Simulation summary

Q: What does VASP (PBEsol with hybrid band edges) give for InP, doped with 10^19.25 cm⁻³ Mg and 10^20.3 cm⁻³ Sb, grown at 1000 °C with anion share 0.65?
A: The log10 hole carrier concentration (cm-3) is 18.30, the log10 of the solubility limit in cm⁻³ is 19.32 and the supersaturation of the dopant is -0.0142 eV.

Q: What does r²SCAN give for OsBeGe (space group I4mm)?
A: The mass per unit volume is 12.42 g cm⁻³ and the cohesion energy is 5.45 eV per atom.

Task: estimate the r²SCAN result for rhombohedral ytterbium lutetium niobium oxide Yb2LuNbO6 (space group R3).
Answer: mass per unit volume 8.93 g cm⁻³, E_hull (compound itself excluded from the hull) 72 meV per atom and cohesion energy 6.56 eV per atom

Q: What does r²SCAN give for cubic pyrochlore scandium pyrogermanate?
A: The formation energy per atom is -2.8 eV per atom.

Task: estimate the r²SCAN+rVV10 result for orthorhombic cadmium beryllium oxide CdBeO2 (space group Pna21).
Answer: effective hole mass m_h* along the direction of largest mass 6.01 m0, separation ΔE between the top valence band and the next lower band at the hole band edge 0.00 eV, minimum interband spacing to the next-higher band over near-edge electron states 3.17 eV, minimum energy spacing between the highest and second-highest valence bands near the band edge 0.00 eV, energy of the lowest opposite-spin conduction state above the conduction band minimum 0.00 eV and energy separation between the VBM and the opposite-spin valence band edge 0.00 eV

Task: estimate the r²SCAN result for LiNiRhGe (space group F-43m).
Answer: r2SCAN electron-phonon resistivity at 300 K in the lowest-resistivity direction 8.41 uOhm cm, ρ_max/ρ_min over crystal directions in r2SCAN 1, Ziman resistivity ρ_e-ph at T = 77 K 1.23 uOhm cm, r2SCAN phonon-limited TCR at 300 K 0.37 % per K, Drude mean free time of electrons at 300 K from the r2SCAN functional 20.1 fs and Drude plasma frequency calculated with r2SCAN 5.37 eV

Q: What does isotropic Eliashberg theory in PBEsol give for tetragonal Cu-Be compound CuBe3 (space group I4/mmm)?
A: The superconducting T_c within the isotropic approximation to Eliashberg theory is 0.3 K.

Task: estimate the GGA-PBEsol result for tetragonal Cd2GeS4 (space group I-42m).
Answer: e_33,max 0.26 C/m2, maximum longitudinal piezoelectric coefficient d_33 6.7 pC/N, g_33,max 78.9 mV m/N, maximum shear piezoelectric coefficient 19.6 pC/N, hydrostatic piezoelectric coefficient d_h 0.0 pC/N and maximum electromechanical coupling coefficient k_t² 1.3 %

When In0.5Ga0.5N (alloy, wurtzite, P63mc) is measured, the band gap is 1.75 eV (film, 295 K, optical absorption).
Task: estimate the DFT-LDA result for N-site O (O_N) (next to 1 Ga and 3 In) in trigonal ordered In0.5Ga0.5N (space group P3m1) (at a (0001) biaxial strain of +0.75% (ordered structure's axes), site fraction 1/18).
Answer: computed widest gap in the density of states around E_F 0.356 eV and computed energy separation between the highest filled and lowest empty states 0.000 eV

Task: estimate the HSE result for trigonal cesium gold selenide CsAu3Se2 (space group P-3m1).
Answer: computed VBM–CBM gap 3.0 eV

Task: estimate the r²SCAN result for orthorhombic yttrium gallium oxide Y3GaO6 (space group Cmc21).
Answer: mass per unit volume 5.42 g cm⁻³ and cohesion energy 6.67 eV per atom

Q: What does r²SCAN+rVV10 give for monoclinic MnBrCl (space group P2/m)?
A: The exfoliation energy is 12.4 meV/Å².

Task: estimate the r²SCAN+rVV10 result for monoclinic Lu2(SO4)3 (space group C2).
Answer: mass per unit volume 4.27 g cm⁻³, E_hull (compound itself excluded from the hull) 87 meV per atom and cohesion energy 5.33 eV per atom

Task: estimate the GGA-PBE result for Zr2Os2Si (space group C2/c).
Answer: magnetic moment per atom 0.0 μB/atom

Task: estimate the PET-OMAD-S (machine-learned potential) result for TiAl3-type TlPd3 (space group I4/mmm).
Answer: Voigt–Reuss–Hill shear modulus 45.12 GPa, VRH Young's modulus 123.4 GPa, single-crystal elastic constant C11 203.2 GPa, single-crystal elastic constant C12 109.8 GPa, single-crystal elastic constant C13 146.2 GPa and single-crystal elastic constant C33 191.4 GPa

Task: estimate the GGA-PBEsol result for trigonal Ag-Cu-Ti compound AgCuTi (space group P3m1).
Answer: resistivity ρ at 300 K 44 uOhm cm

Task: estimate the r²SCAN+U result for monoclinic calcium iron fluoride CaFeF6 (space group P21) (remark: the magnetic order is undecided).
Answer: magnetic moment per atom 0.5 μB/atom

Task: estimate the r²SCAN result for matlockite (lead chlorofluoride).
Answer: bulk modulus B_0 54 GPa

Task: estimate the PET-MAD, harmonic (on a structure that the potential relaxed and DFT didn't) result for rhombohedral Li-Ba-Pd compound Li7Ba2Pd (space group R3m) (element: Ba).
Answer: frequency of the softest zone-centre optic mode with a machine-learning interatomic potential (negative when imaginary) 32 cm⁻¹, highest Γ-point phonon frequency without LO-TO splitting (machine-learning potential) 361 cm⁻¹, phonon ω_min over cell-doubling q (ML potential, < 0 if imaginary) 18 cm⁻¹, wavenumber of the largest imaginary mode from a machine-learned force field (written as negative, 0 if absent) 0 cm⁻¹, MLIP maximum phonon frequency 368 cm⁻¹ and average vibrational frequency calculated with a machine-learned force field 186 cm⁻¹

Q: What does PBEsol with the coupling to phonons give for cubic lithium tin selenide LiSn3Se4 (space group Pm-3m)?
A: The Sommerfeld constant γ is 10.38 mJ/(mol K²).

Task: estimate the r²SCAN result for trigonal Sn3O(PO4)F (space group P3).
Answer: atomic volume 17 Å³/atom

Q: What does HSE give for orthorhombic barium strontium manganese arsenide BaSrMn3As4 (space group Amm2)?
A: The computed VBM–CBM gap is 0.5 eV.

Q: What does PET-OMat-S (machine-learned potential) give for orthorhombic cobalt platinum silicide Co2PtSi6 (space group Immm) (ε_biax = -2.25% in the (100) plane)?
A: The atomic volume is 14 Å³/atom.

Q: What does an optimally tuned hybrid (PBE-based) give for cubic strontium magnesium tungstate?
A: The tuned fraction of short-range exact exchange is 24.8 % and the ⟨r²⟩ − ⟨r⟩² of the Wannier function used for tuning is 1.20 Å².